* CrCo2Rh9 (P4/mmm): DFT (r2SCAN) energy above hull 20 meV/atom, cohesive energy 5.20 eV/atom, states at Fermi level 0.89 per eV per atom, unenhanced Sommerfeld coefficient 25.2 mJ/(mol K²), density 11.36 g/cm³
* AuPb3 with Al on 10 of 24 Pb sites: DFT (r2SCAN) (remark: it fails the test of stability) volume change on forming from the elements 4.77 %, heat of formation -0.0872 eV/atom, energy above competing phases 0.17 eV/atom
* AuGaSn (F-43m): DFT (PBEsol) lowest optical phonon at the zone centre (negative if imaginary) 117.2 cm⁻¹, mean linear thermal expansion coefficient at 300 K 16.10 10⁻⁶/K, mean Grüneisen parameter at 300 K 2.065, heat capacity at constant pressure at 300 K 76.02 J/(mol K), entropy at 298.15 K 138.36 J/(mol K)
* CaNbO4 (P-1): DFT (r2SCAN) vibrational entropy (50 K) 6.6 J/(mol K), vibrational entropy (100 K) 27.0 J/(mol K), vibrational entropy (200 K) 73.8 J/(mol K), vibrational entropy (298 K) 114.6 J/(mol K), vibrational entropy (600 K) 202.8 J/(mol K), vibrational entropy (1000 K) 275.4 J/(mol K)
* Bi2PtRuZr2 (I-42d, tetragonal): DFT (r2SCAN) isochoric heat capacity (50 K) 52.2 J/(mol K), isochoric heat capacity (100 K) 106.2 J/(mol K), isochoric heat capacity (200 K) 136.2 J/(mol K), isochoric heat capacity (298 K) 143.4 J/(mol K), isochoric heat capacity (600 K) 148.2 J/(mol K), isochoric heat capacity (1000 K) 148.8 J/(mol K)
* CaGaPt (P-62m, hexagonal): DFT (r2SCAN) energy above hull 57 meV/atom, cohesive energy 4.47 eV/atom, states at Fermi level 0.43 per eV per atom, unenhanced Sommerfeld coefficient 3.03 mJ/(mol K²), density 8.57 g/cm³, formation energy with spin-orbit coupling -0.903 eV/atom
* GdNi3 (R-3m, rhombohedral): DFT (r2SCAN) energy above hull 0.0 meV/atom, cohesive energy 4.82 eV/atom, states at Fermi level 0.73 per eV per atom, unenhanced Sommerfeld coefficient 6.84 mJ/(mol K²), density 9.70 g/cm³
* Mg5Pt4Zn4 (I4/m, tetragonal): DFT (r2SCAN) energy above hull 37 meV/atom, cohesive energy 3.49 eV/atom, states at Fermi level 0.27 per eV per atom, unenhanced Sommerfeld coefficient 8.2 mJ/(mol K²), density 8.86 g/cm³, formation energy with spin-orbit coupling -0.601 eV/atom
* FeRh6Ir (P4/mmm): DFT (r2SCAN) energy above hull 23 meV/atom, cohesive energy 5.61 eV/atom, states at Fermi level 0.82 per eV per atom, unenhanced Sommerfeld coefficient 15.44 mJ/(mol K²), density 13.16 g/cm³, formation energy with spin-orbit coupling -0.064 eV/atom
* AgSn3Sr2 (Cm, monoclinic): DFT (r2SCAN) energy above hull 64 meV/atom, cohesive energy 3.23 eV/atom, states at Fermi level 0.47 per eV per atom, unenhanced Sommerfeld coefficient 6.66 mJ/(mol K²), density 6.10 g/cm³, formation energy with spin-orbit coupling -0.528 eV/atom
* Ba6Cd2In (Fmmm, orthorhombic): DFT (r2SCAN) energy above hull 6 meV/atom, cohesive energy 2.18 eV/atom, states at Fermi level 0.83 per eV per atom, unenhanced Sommerfeld coefficient 17.64 mJ/(mol K²), density 4.50 g/cm³
* CLa2O7Si (P-1, triclinic): DFT (r2SCAN) vibrational entropy (50 K) 15 J/(mol K), vibrational entropy (100 K) 56 J/(mol K), vibrational entropy (200 K) 139 J/(mol K), vibrational entropy (298 K) 206 J/(mol K), vibrational entropy (600 K) 355 J/(mol K), vibrational entropy (1000 K) 483 J/(mol K)
* ZnGa4Sn (P6/mmm): DFT (r2SCAN) energy above hull 206 meV/atom, cohesive energy 2.48 eV/atom, states at Fermi level 0.42 per eV per atom, unenhanced Sommerfeld coefficient 6.00 mJ/(mol K²), density 6.51 g/cm³, formation energy with spin-orbit coupling 0.208 eV/atom
* IrPtRh2(110) slab (P4/mmm, tetragonal), 3.8 Å slab: PBEsol+DMFT electronic heat capacity coefficient γ 25.940 mJ/(mol K²)
* co-substituted Pd3Pb (Pt on 2/15 Pd sites, Bi on 1/5 Pb sites): DFT (r2SCAN) volume change on forming from the elements -12.1 %, heat of formation -0.292 eV/atom, energy above competing phases 0.0045 eV/atom
* GdPt2 (Fd-3m, cubic): DFT (r2SCAN) energy above hull 17 meV/atom, cohesive energy 6.27 eV/atom, states at Fermi level 0.48 per eV per atom, unenhanced Sommerfeld coefficient 3.39 mJ/(mol K²), density 16.08 g/cm³, formation energy with spin-orbit coupling -1.130 eV/atom; vs experiment: formation enthalpy -1.036 eV/atom (powder, direct synthesis calorimetry)
* Ba3Ni2Zn4 (C2/m, monoclinic): DFT (r2SCAN) energy above hull 106 meV/atom, cohesive energy 2.47 eV/atom, states at Fermi level 0.69 per eV per atom, unenhanced Sommerfeld coefficient 14.58 mJ/(mol K²), density 5.79 g/cm³
* zinc-blende GaN (F-43m), at 3 GPa: DFT (PBEsol) mean linear thermal expansion coefficient at 300 K 3.454 10⁻⁶/K, mean Grüneisen parameter at 300 K 0.801, heat capacity at constant pressure at 300 K 35.18 J/(mol K), entropy at 298.15 K 32.46 J/(mol K); vs experiment: GaN (P63mc) at ambient pressure: linear thermal expansion coefficient 5.6 10⁻⁶/K (single crystal, substrate), heat capacity 35.4 J/(mol K) (single crystal, 298 K, DSC), standard entropy 36.5 J/(mol K) (powder, 298 K, heat-capacity calorimetry)
* Co4N (Pm-3m), +2% uniaxial strain along [111]: PBEsol+DMFT electronic heat capacity coefficient γ 154.40 mJ/(mol K²)
* Fe6Ge4Si2Ti (P6/mmm, hexagonal), ε = +3% along [1-100], all other strain components zero: PBEsol+DMFT electronic heat capacity coefficient γ 142.6 mJ/(mol K²)
* Co12P7Zn2 (P-6, hexagonal): DFT (r2SCAN) energy above hull 42 meV/atom, cohesive energy 4.35 eV/atom, states at Fermi level 0.36 per eV per atom, unenhanced Sommerfeld coefficient 17.8 mJ/(mol K²), density 7.53 g/cm³
* Co2GaHf2Pt2Zn (P-4m2, tetragonal), +2.25% [110] uniaxial strain: PBEsol+DMFT electronic heat capacity coefficient γ 45.688 mJ/(mol K²)
* Li3Pa2Se6Zr (C2/m, monoclinic): DFT (r2SCAN) energy above hull 38 meV/atom, cohesive energy 4.71 eV/atom, states at Fermi level 0.39 per eV per atom, unenhanced Sommerfeld coefficient 10.9 mJ/(mol K²), density 6.46 g/cm³, formation energy with spin-orbit coupling -1.510 eV/atom
* BNSe (P2_1, monoclinic): r²SCAN+rVV10, harmonic, at constant volume harmonic heat capacity at 298 K by r2SCAN 43.2 J/(mol K)